{"formula": "CsCuS", "sg": "P63/mmc", "xc": "r²SCAN", "remark": "without LO-TO splitting", "highest-frequency Γ mode without LO–TO splitting [cm^-1]": 221}
{"formula": "BaSbO3", "sg": "R3", "case": "constrained to the BaBiO3 lattice", "xc": "HSE", "remark": "without LO-TO splitting", "highest-frequency Γ mode without LO–TO splitting [cm^-1]": 684, "experiment": "unstrained BaSbO3 (breathing-distorted cubic perovskite, Fm-3m): highest zone-centre phonon 672 cm⁻¹ (powder, Raman scattering)"}